Calculated properties

Ag2RuF8 [C2/m] by r²SCAN -> maximum integrated spin magnetization within an atomic sphere 1.59 Bohr magnetons
ordered Sn0.125Ge0.75Si0.125 [P3m1], 0.5 GPa by GGA-PBEsol -> minimum optical phonon frequency ω_min at the Γ point (imaginary modes negative) 40.61 cm-1
Ti6AuSb [Pm-3] by r²SCAN (remark: metallic, and in good metals electrons carry most of the heat) -> B/G 1.71, longitudinal speed of sound 5.56 km/s, transverse wave speed c_T 3.19 km/s, average elastic wave velocity v_m 3.54 km/s, Debye temperature T_D 410 K, κ_L,min 1.0 W/m-K
V5P3N [P63/mcm] by r²SCAN -> number of electrons in occupied 3d states per V atom 4.0, occupied V 3d band center relative to the Fermi level -2.66 eV, number of electrons in occupied 3p states per P atom 3.6, occupied P 3p band center relative to the Fermi level -5.35 eV, number of electrons in occupied 2p states per N atom 4.0, occupied N 2p band center relative to the Fermi level -6.17 eV
Zr4AuGa [P4/mcc] by r²SCAN -> elastic constant C11 164 GPa, elastic constant C12 112 GPa, elastic constant C13 92.3 GPa, elastic constant C33 152 GPa, elastic constant C44 55.8 GPa, elastic constant C66 17.6 GPa
TaS2(0001) [P63/mmc]/SmSF(001) [P4/nmm] junction by r2SCAN+rVV10 -> d_min (film–substrate) 3.39 Å, dipole-induced potential shift at the interface 0.0311 eV
ZnMn4O8 [R-3m] by r²SCAN -> saturation magnetization 0.32 T, spin polarization of the density of states at the Fermi level -100 %
Pd7PbSb2 [Fmmm] by LDA -> density of states within about 0.2 eV of the Fermi energy 0.263 states/eV per atom
CuAuZn3 [Cmcm] by r²SCAN -> minimum Cu–Zn interatomic distance 2.65 Å, minimum Au–Zn interatomic distance 2.67 Å, smallest zinc–zinc separation d_min 2.67 Å
BiB2O4F [P32], V(Bi) center by HSE -> E(-/3-) - E_VBM 2.03 eV, E_CBM - E(-/3-) 3.92 eV
CuAlGeSe4 [I-4] by r²SCAN (remark: signs depend on the cell's orientation) -> r63 -3.59 pm/V, r41 -3.25 pm/V, r51 0.39 pm/V, r13 -0.10 pm/V
PtSe [P42/mmc] by r²SCAN -> electron band mass 0.65 m_e
YNi2Si2 [P4/nmm] by r²SCAN -> cell volume per atom 14.7 Å³ per atom [observed: YNi2Si2 (I4/mmm): volume 14.97 Å³/atom (diffraction)]
C6H4Cl2N2NiS [Pmma] by r2SCAN+rVV10 -> Ni-projected ⟨ω_ph⟩ 188 cm-1, C-projected ⟨ω_ph⟩ 863 cm-1, N-projected ⟨ω_ph⟩ 684 cm-1, H-projected ⟨ω_ph⟩ 1652 cm-1, S-projected ⟨ω_ph⟩ 361 cm-1, Cl-projected ⟨ω_ph⟩ 180 cm-1
SnTeS4 [P2/m], two-dimensional structure, 2-layer stack by PET-OMat-S+D3(BJ) (machine-learned potential) -> cleavage energy E_cl 0.33 J m⁻²
C2/c BiVO4(010) on Fd-3m C(100) by r2SCAN+rVV10 -> ideal work of separation 2.59 J m⁻², d_min (film–substrate) 1.39 Å, dipole-induced potential shift at the interface -0.692 eV